Calculated properties

LiLa2Te4 (space group P21/m) by r2SCAN+rVV10 -> average volume per atom 30.7 Å^3/atom
NbSr (space group #63) by r2SCAN meta-GGA -> average volume per atom 31.5 Å^3/atom
NiGeO2 (space group #1) by r2SCAN+U+rVV10 -> average volume per atom 11.7 Å^3/atom
PuLiSe2 (space group #166) by r2SCAN meta-GGA -> average volume per atom 24.5 Å^3/atom
InRh2Nb2 (space group #139) by PET-OMat-S (machine-learned potential) -> average volume per atom 17.2 Å^3/atom
AlIn3PAs3 (space group #160), -1.5% uniaxial strain along [1-100] by DFT (PBEsol) -> average volume per atom 25.9 Å^3/atom
W5Ti7 (space group #65), -3% biaxial strain in the (001) plane by DFT (PBEsol) -> average volume per atom 15.5 Å^3/atom
PtSi4 (space group #68) by MS-B86bl -> average volume per atom 15.1 Å^3/atom
Rh6RuTi (space group #123) by r2SCAN meta-GGA -> average volume per atom 13.9 Å^3/atom
AlBAs2 (space group P-4m2), +1.5% biaxial strain in the (001) plane by PBEsol+D3(BJ) -> average volume per atom 17.9 Å^3/atom
HgPb3I6Br2 (space group #12) by r2SCAN+rVV10 -> average volume per atom 40.0 Å^3/atom
MoSr3NaO6 (space group #15) by r2SCAN+U -> average volume per atom 14.3 Å^3/atom
CoKN (space group #14) by r2SCAN meta-GGA -> average volume per atom 18.4 Å^3/atom
ZrFeRuSn (space group F-43m) by r2SCAN+rVV10 -> average volume per atom 15.9 Å^3/atom
Fr2NaPuI6 (space group Fm-3m) by r2SCAN+U -> average volume per atom 48.0 Å^3/atom
Li3Te2 (space group #129) by r2SCAN meta-GGA -> average volume per atom 23.7 Å^3/atom
Ir5RhY6 (space group #65) by r2SCAN meta-GGA -> average volume per atom 19.9 Å^3/atom
Pd6CaGe4 (space group #187) by r2SCAN meta-GGA -> average volume per atom 16.4 Å^3/atom
Al2PdCuTa2 (space group #12) by EAM (force field) (remark: doubtful: it relaxed to a cell whose proportions differ from the given one's by over 8%) -> average volume per atom 16.1 Å^3/atom
Al3Ni2IrY3 (space group #189) by SevenNet-0 (machine-learned potential) -> average volume per atom 18.7 Å^3/atom
AlWSe4 (space group #47) by DFT (PBEsol) -> average volume per atom 21.7 Å^3/atom
rock-salt ZnS (space group #225), -0.8% biaxial strain in the (001) plane by r2SCAN+D3(BJ) -> average volume per atom 15.8 Å^3/atom; vs experiment: unstrained ZnS (8-layer polytype, P63mc): volume 19.71 Å³/atom (diffraction)
BiIn2Ag (space group #160) by DFT (PBEsol) -> average volume per atom 26.2 Å^3/atom
IrBaF6 (space group #148) by r2SCAN meta-GGA -> average volume per atom 14.3 Å^3/atom; vs experiment: volume 14.38 Å³/atom (293 K, diffraction)